DFT results

crystal & space group & case & theory & volume [Å^3/atom] & lab value \\
\hline
W₃MoSi₂ (tungsten molybdenum silicide) & Fmm2 & - & r2SCAN & 14.4 & - \\
Ca₂GeI₆ & R3̄m & - & rVV10 & 38.9 & - \\
intermetallic Ti₄VIr₃ & I4/mmm & - & PET-OMat-S (machine-learned potential) & 14.9 & - \\
Sc₃ZnIn₃Si₂ (scandium zinc indium silicide) & P6̄2m & - & r2SCAN+D3(BJ)-ATM+SOC & 19.4 & - \\
metaboric acid & P2₁2₁2₁ & - & r2SCAN+rVV10 & 6.9 & HBO2 (P21/c): volume = 8.88 Å³/atom (diffraction) \\
krypton & Im3̄m & at 2 GPa & HSE06+D3 & 38.4 & - \\
La3RhIn2Al3 & P-62m & - & r2SCAN & 24.8 & - \\
intermetallic NiPd₆Ga & Cmmm & - & r2SCAN & 14.5 & - \\
CdAuF5 & P-1 & - & HSE06 & 17.5 & - \\
intermetallic NbVMoRu & P4mm & - & r2SCAN & 15.1 & - \\
MnIn & P6/mmm & - & HSE06 & 22.7 & - \\
ScRh₂B₃ (scandium rhodium boride) & Cmcm & - & r2SCAN & 10.7 & - \\
KSnIO6 & P312 & - & r2SCAN & 16.0 & - \\
Hf₂InAlC (hafnium indium aluminum carbide) & P4/mmm & - & PBEsol & 16.6 & - \\
Ba₂Ir₃O₁₀ (barium iridium oxide) & C2/m & - & r2SCAN & 13.0 & - \\
HoSeCl & Pmmn & - & rev-vdW-DF2 & 28.1 & - \\